Computed values

CuAl2-type In$_{2}$Cu [I4/mcm]; GGA-PBEsol; volume 19.1 Å³/atom
niobium diarsenide [C2/m], -3% biaxial strain in the (100) plane; PET-OMat-S (machine-learned potential); volume 17.8 Å³/atom [measured: unstrained NbAs2 (C2/m): volume 18.01 Å³/atom (295 K, diffraction)]